Calculated properties

Calculations on OsBe2 (space group P-62m) with DFT-PBE yield a total magnetic moment per atom of 0.0 μ_B/atom.

With DFT-PBEsol, we obtain for CsCl-type LuPd a ρ of 12.01 g/cc and a density of states at the Fermi level of 0.54 per eV per atom.

With PW91, we obtain for TiCoCu<sub>2</sub> (space group P4mm) (remark: doubtful: it includes the strain energy of another functional's geometry) a formation energy of -0.1 eV per atom.

With DFT (r2SCAN), we obtain for NaAlB<sub>2</sub>O<sub>5</sub> (space group P2<sub>1</sub>) a theoretical VBM–CBM gap of 5.7 eV.

With hybrid DFT (HSE06), we obtain for magnesium fluosilicate (space group Fm-3m) a theoretical VBM–CBM gap of 10.0 eV.

Calculations on MnCrO3(OH) (space group P21) with r2SCAN+U yield a total magnetic moment per atom of 0.0 μ_B/atom.

With r2SCAN, with polar phonons by Feynman's polaron, we obtain for CaCrO4 (space group I41/amd) a m<sub>p</sub>* (large electron polaron) of 2.838 mₑ.

Calculations on LiCa<sub>2</sub>In (space group Fm-3m) with DFT-PBE yield a total magnetic moment per atom of 0.0 μ_B/atom.

Calculations on w-indium mononitride (biaxial ε<sub>∥</sub> = +1.2%, (0001) plane) with PET-OMat-S (machine-learned potential) yield a strain-induced change in total energy of 3.132 meV per atom and an average in-plane stress (σ<sub>xx</sub> + σ<sub>yy</sub>)/2 (tensile > 0) of 2.614 GPa.

Calculations on MgHfH<sub>4</sub> (space group P4/mmm) with DFT (r2SCAN) yield a total magnetic moment per atom of 0.0 μ_B/atom.

Calculations on elemental sulfur (space group P3<sub>1</sub>21) with DFT-PBEsol yield a ρ of 2.150 g/cc, a mean NN distance of 2.074 Å, a unit cell dimension c of 4.397 Å and a mean S-site bond distance (CN = 2) of 2.074 Å. Measurements on S (α, Fddd) find a density of 2.06 g/cm³.

With DFT-PBEsol, we obtain for BaMg<sub>2</sub>Sb<sub>2</sub> (space group P-3m1) (biaxial ε<sub>∥</sub> = -1.6%, (0001) plane) a lattice constant a of 4.686 Å, a unit cell dimension c of 8.145 Å, a ρ of 4.605 g/cc, a mean NN distance of 2.977 Å, a shortest Sb–neighbor distance in the first coordination shell of 2.856 Å and a maximum distance from Sb to its first-shell neighbors of 2.907 Å. In experiments on unstrained BaMg2Sb2 (Al2CaSi2 type, P-3m1), the density is 4.47 g/cm³ (X-ray density). In experiments on unstrained BaMg2Sb2 (P-3m1), a = 4.77, c = 8.1 Å (diffraction).

Calculations on Rh4Cu2Ge2H (space group C2) (no spin) with DFT (r2SCAN) yield a formation energy of -0.3 eV per atom.

Calculations on CsCuF4 (space group I4/mcm) with r2SCAN+rVV10 yield a formation energy of -2.2 eV per atom.

With DFT (r2SCAN), we obtain for CaBeGe (space group P-6m2) a theoretical VBM–CBM gap of 0.0 eV.

Calculations on lead orthoarsenate (space group C2) with DFT (r2SCAN) yield a volume of 15 Å³/atom. As measured, Pb3(AsO4)2 (P21/c) has a volume of 15.04 Å³/atom (diffraction).